DFT results

thallium lead tantalum oxide (TlPb2Ta3O10) (Cmcm) | DFT (r2SCAN) | formation energy -2.46 eV/atom
Ta3Sb (Pm-3n) | vdW-DF-cx | density of electronic states g(E) within roughly 0.2 eV on either side of the Fermi level 0.356 states/eV per atom
wurtzite GaSb | DFT-PBE | theoretical band gap Eg 0.00 eV; vs measured: GaSb (P63mc): band gap = 0.84 eV (nanostructure, monochromated valence EELS onset)
lithium calcium magnesium nitride (Li3CaMg2N3) (P63/mmc) | hybrid DFT (HSE06) | theoretical lowest direct bandgap 3.31 eV